DFT results

Y2Fe5Si4 (Fmmm) | r2SCAN | average volume per atom: 15.3 Å3/atom
Ca5Al2Sb (I4/mcm) | r2SCAN | average volume per atom: 30.6 Å3/atom
trigonal NbLi2N2F (P-3m1) | HSE06 | average volume per atom: 9.8 Å3/atom
rhombohedral Co4Ti3Mg (R-3m) | SevenNet-0 (machine-learned potential) | average volume per atom: 13.4 Å3/atom
ZrTa3Ga2 (Fmm2) | PET-OMat-S (machine-learned potential) | average volume per atom: 17.8 Å3/atom
trigonal AlZn2La3 (P-3m1) | r2SCAN | average volume per atom: 26.9 Å3/atom
orthorhombic Ti3BO (Pnma) | PBEsol | average volume per atom: 11.2 Å3/atom
PdCrS2 (P63/mmc) | r2SCAN | average volume per atom: 16.3 Å3/atom
monoclinic ordered InAs0.25P0.75 (Cm) | r2SCAN+D4 | average volume per atom: 26.2 Å3/atom
trigonal Bi2Cs3Br9 | HSE06 | average volume per atom: 41.2 Å3/atom [measured: volume = 38.79 Å³/atom (diffraction)]
orthorhombic ordered CdSe0.25S0.75 (Pmn21) | r2SCAN+rVV10 | average volume per atom: 25.8 Å3/atom
Nd5V2O12 (P-1) | r2SCAN+U | average volume per atom: 14.3 Å3/atom
cubic CuRuHf2 (Fm-3m), ε_[110] = -0.8%, uniaxial | HSE06 | average volume per atom: 17.0 Å3/atom
monoclinic TlKRb2Cl6 (P21/c) | r2SCAN+rVV10 | average volume per atom: 31.2 Å3/atom
CaHgF4 (P4/mmm) | r2SCAN | average volume per atom: 14.0 Å3/atom
rhombohedral BiBa2SbO6 (R-3), under an applied pressure of 2 GPa | PBEsol | average volume per atom: 15.3 Å3/atom [measured: BiBa2SbO6 (R-3) at ambient pressure: volume = 15.66 Å³/atom (diffraction)]
monoclinic HoDyTl2Se4 (P2/m) | r2SCAN+rVV10 | average volume per atom: 28.2 Å3/atom
Nb2MoIr3Co6 (Pmmm), -1.2% biaxial strain in the (001) plane | PBEsol | average volume per atom: 12.4 Å3/atom
cubic Al2CuRh (Fm-3m) | r2SCAN+rVV10 | average volume per atom: 13.1 Å3/atom
tetragonal SnAg4La5 (P4/mmm) | PBEsol | average volume per atom: 26.9 Å3/atom
orthorhombic Pt2NiCo (Pmmm) | r2SCAN | average volume per atom: 13.2 Å3/atom
rhombohedral HfCdO3 (R3), ordering with R3 symmetry, 88% of pairs unlike | MACE-MPA-0 (machine-learned potential) | average volume per atom: 13.3 Å3/atom
hexagonal RhRu7 (P-6m2) | PBEsol | average volume per atom: 13.3 Å3/atom
BaCaHfO4 (Pnma) | HSE06 | average volume per atom: 15.7 Å3/atom